Computed values

ilmenite-type GeMgO3 (-1.5% uniaxial strain along [1-100]) was studied in DD-RSH-CAM, where its theoretical bandgap equals 7.88 eV. In experiments on unstrained GeMgO3 (Pbca), the optical gap is 5.68 eV (polycrystal, 295 K, diffuse reflectance).

P2Se6Zn2 [R-3, No. 148] was studied in r2SCAN+rVV10, where its elastic stiffness constant C11 equals 107 GPa, its elastic stiffness constant C12 equals 37.9 GPa, its elastic stiffness constant C13 equals 8.0 GPa, its elastic stiffness constant C33 equals 31.9 GPa, its elastic stiffness constant C44 equals 7.7 GPa and its elastic stiffness constant C14 equals -0.1 GPa.

CaGaMgPt [C2/m, No. 12] was studied in r2SCAN, where its bare plasma frequency ω_pl equals 4.42 eV, its √⟨v_F²⟩ equals 5.81 ×10⁵ m/s, its figure of merit ρ_0λ equals 15.5 ×10⁻¹⁶ Ω m², its ω_p,min equals 3.34 eV, its maximum plasma frequency equals 5.12 eV and its ρ × λ (best axis) equals 11.2 ×10⁻¹⁶ Ω m².

Ag2Al2Zn7 [C2/m, No. 12] was studied in r2SCAN, where its width of the photon-energy range with hyperbolic dispersion equals 0.00 eV and its average interband ε₂ between 800 and 2500 nm equals 63.

PbCdOF2 [Cmcm] was studied in r2SCAN+rVV10, where its energy above the ground-state hull equals 14 meV per atom, its crystal binding energy relative to isolated atoms equals 3.88 eV per atom, its theoretical density equals 8.05 g/cm3 and its formation energy E_f calculated with spin–orbit coupling (SOC) equals -2.004 eV per atom.

Within r2SCAN, CMn2Ti [P4/nmm, No. 129] is found to have a d ln M/d ln V of 1.07 and a K of 128 GPa.

HgMgSSe [P3m1, No. 156] was studied in strained cells' levels (r2SCAN, without spin-orbit coupling), where its DP constant for holes equals 1.2 eV.

Within r2SCAN, LiMg2 [I4/mmm, No. 139] is found to have an atomic volume of 20.7 A^3/atom.

Fe3Nb2Pt [P6_3/mmc, No. 194] was studied in r2SCAN, where its Re(ε) at 633 nm equals -5.5 and its ε_2 at 633 nm equals 27.

Cr5IrO24Ta6 [P2/m, No. 10] was studied in r2SCAN+U (remark: the magnetic order is undecided), where its maximum local moment m_max equals 2.45 Bohr magnetons, its μ_0M_s equals 0.09 T and its magnetic energy difference ΔE = E_other − E_FM (lowest-energy other order) equals -5 meV per magnetic atom.

Pt2RhS6 [C2/m, No. 12] was studied in r2SCAN+rVV10, where its elastic stiffness constant C44 equals 45.2 GPa, its elastic stiffness constant C55 equals 8.1 GPa, its elastic stiffness constant C66 equals 6.1 GPa, its elastic stiffness constant C15 equals -7.0 GPa, its elastic stiffness constant C25 equals 10.9 GPa and its elastic stiffness constant C35 equals 22.8 GPa.

Within r2SCAN, K2MgO6Pt2 [C2/m, No. 12] is found to have a hole mass 5° off the a-axis of 1.2 mₑ, a b-axis hole effective mass of 2.9 mₑ and a hole effective mass at 5° from the normal to the ab plane of 12 mₑ.

Within r2SCAN, Rh8Sn [I4/mmm, No. 139] is found to have a CIE 1976 lightness of 88, an a* of 1, a CIELAB yellow-blue coordinate b* of 1 and a colour coordinate C* (CIELAB) of 1.

InNa2NpSe4 [P2/m, No. 10] was studied in HSE06, where its theoretical bandgap equals 0.00 eV.

Ca3N3Nb [Cmcm, No. 63] was studied in r2SCAN (remark: without LO-TO splitting), where its highest optical phonon frequency at Γ equals 772 cm^-1.

Mg17PdAl11 [Cm] was studied in r2SCAN, where its Pd 4d PDOS per atom integrated over occupied states equals 9.5, its centroid of the occupied Pd 4d PDOS (E_F = 0) equals -3.71 eV, its Al 3p PDOS per atom integrated over occupied states equals 3.1 and its centroid of the occupied Al 3p PDOS (E_F = 0) equals -3.17 eV.

Within r2SCAN, CaO6SiTe [P312, No. 149] is found to have an ordinary refractive index of 1.845 and a n_c of 1.690.

AuLuS2 [R-3m, No. 166] was studied in HSE06, where its theoretical direct band gap equals 3.67 eV, its theoretical density equals 7.06 g/cm3 and its energy above the convex hull of competing phases equals 17 meV per atom.

Au3Lu3Sb4 [I-43d, No. 220] (at 600 K) was studied in r2SCAN, where its cubic anharmonic force as a percentage of the harmonic force at classical thermal displacements equals 28, its percentage contribution of four-phonon processes to the scattering of heat-carrying phonons equals 11 and its Wigner coherence term as a percentage of total κ_L equals 25.

Within r2SCAN+rVV10, Ge–As–Te–Se glass (14 at.% Ge, 17 at.% As, 12 at.% Te and 57 at.% Se) (remark: a learned potential made the glass) is found to have a harmonic specific heat at 100 K of 0.210 J g⁻¹ K⁻¹, a harmonic specific heat at 150 K of 0.249 J g⁻¹ K⁻¹, a harmonic specific heat at 200 K of 0.269 J g⁻¹ K⁻¹, a harmonic specific heat at 250 K of 0.279 J g⁻¹ K⁻¹, a harmonic specific heat at 300 K of 0.285 J g⁻¹ K⁻¹ and a harmonic specific heat at 400 K of 0.291 J g⁻¹ K⁻¹.

Iridium-193 Mössbauer spectra of IrSc2 [Fd-3m, No. 227] was studied in r2SCAN, where its Ir IS vs. Ir metal equals 1.91 mm/s.

Ac3AlCu2O9 [P-3m1, No. 164] was studied in r2SCAN, where its absolute value of eQV_zz/h at the aluminum nucleus equals 0.373 MHz and its maximum aluminum nuclear quadrupole resonance (NQR) frequency equals 0.112 MHz.

Within r2SCAN, As2F12Sr [I-42d, No. 122] is found to have a constant-volume specific heat (Cv, 298 K) of 0.625 J g⁻¹ K⁻¹.

Within r2SCAN, Bi substituting for Sn in CoB2SnO6 [R-3] (1 in 4) is found to have a total spin magnetic moment of the cell of 13 Bohr magnetons and a maximum local spin moment of 2.776 Bohr magnetons.

Within HSE06+SOC, CB electrons in Na2O7S2 [P-1, No. 2] is found to have a Seebeck coefficient α for a doping density of 1e+18/cm³ at 900 K of -561 uV/K, a Seebeck coefficient α for a doping density of 1e+19/cm³ at 900 K of -364 uV/K and a Seebeck coefficient α for a doping density of 1e+20/cm³ at 900 K of -178 uV/K.

Within derived from HSE06, and from the study of a defect (r2SCAN, against HSE06's band edges), a H interstitial in AlInO3 [P6_3/mmc, No. 194] is found to have a ΔE_f(H⁺) for E_F at the donor level of hydrogen of 2.28 eV.

La2O6PdZn [R-3, No. 148] was studied in r2SCAN, where its minimum optical phonon frequency ω_min at the Γ point (imaginary modes negative) equals 48.46 cm^-1.

Within MACE-MPA-0 (machine-learned potential), L12 Ni3Co [Pm-3m] (remark: without LO-TO splitting) is found to have a highest optical phonon frequency at Γ of 261 cm^-1.

Within r2SCAN, B3C5U4 [Pmm2, No. 25] (+3.6% uniaxial strain along [100]) is found to have a lattice parameter along the a axis of 3.349 Å, a unit cell dimension b of 3.593 Å, a unit-cell parameter c of 11.76 Å, a theoretical density of 12.25 g/cm3, a mean nearest-neighbour (NN) spacing of 1.806 Å and a shortest C nearest-neighbour distance of 1.473 Å.

Within r2SCAN, K2O4PuSc [P2/m, No. 10] is found to have an atomic volume of 15.5 A^3/atom.

Within Boltzmann equation in r2SCAN, ilmenite (FeO3Ti) (remark: without scattering by electrons or spins) is found to have an anisotropy factor κ_lat(max)/κ_lat(min) at T = 300 K from the BTE with the r2SCAN meta-GGA of 1.71, a minimum over directions of the lattice thermal conductivity κ_l at 300 K from r2SCAN Boltzmann transport of 3.18 W m-1 K-1 and a r2SCAN direction-averaged lattice thermal conductivity κ_L at 300 K of 4.67 W m-1 K-1. Experiment gives it a thermal conductivity of 2.38 W/(m K) (ilmenite, 293 K).

Within r2SCAN, NbSbTi2(110) surface [P4/mmm, No. 123] (12.2 Å film) is found to have an electron work function of 4.23 eV.